At the DFT (r2SCAN) level, chalcopyrite MgGeAs2 shows a maximum polar-mode LO frequency ωLO of 322 cm-1.
At the DFT (r2SCAN) level, Cu4Zr3P2 (space group P-62m, no. 189) shows a principal EFG component Vzz at the Zr site of 2.01 ×10²¹ V/m², a Zr-site field-gradient asymmetry parameter of 0.66, a magnitude of CQ(Zr) of 8.57 MHz, a maximum zirconium nuclear quadrupole resonance (NQR) frequency of 2.40 MHz, a principal EFG component Vzz at the P site of -2.58 ×10²¹ V/m² and a P-site field-gradient asymmetry parameter of 0.00.
At the r²SCAN+rVV10 level, Al2CaBa2P4 (space group C2/m, no. 12) (600 K) shows an upper cut-off frequency enclosing 50% of the integrated spectral thermal conductivity κ(ω) of 54 cm-1 and an upper cut-off frequency enclosing 90% of the integrated spectral thermal conductivity κ(ω) of 201 cm-1.
At the SevenNet-l3i5 (machine-learned potential) level, Au2KPSe4 (space group I222, no. 23) (pressure: 6 GPa) (remark: doubtful: it relaxed to a cell whose proportions differ from the given one's by over 8%) shows an average volume per atom of 23.2 Å³ per atom.
According to DFT (PBEsol), Lu2O3 (space group R-3c, no. 167) (remark: without LO-TO splitting) has a top zone-centre optical mode of 603 cm-1. As measured, Lu2O3 (Ia-3) has a highest zone-centre phonon of 612 cm⁻¹ (Raman).
According to r²SCAN+U, Np3Hg2KCl12 (space group C2/m, no. 12) has a net magnetization of 0.56 Bohr magnetons per atom.
At the optB86b-vdW level, a Re-for-Mo substitution (site 6 of 7) in Mo13Nb3 (space group Amm2, no. 38) (1/26 substitution) (remark: doubtful: it includes the strain energy of another functional's geometry) shows a ΔE_sub of -0.06 eV.
At the DFT (r2SCAN) level, AlNb3P6O24 (space group R3, no. 146) shows a largest electro-optic tensor element rij of 2.06 pm/V, a maximum electro-optic figure of merit n³r of 11.4 pm/V and a highest n³r normalized by the relative permittivity in the field direction of 1.11 pm/V.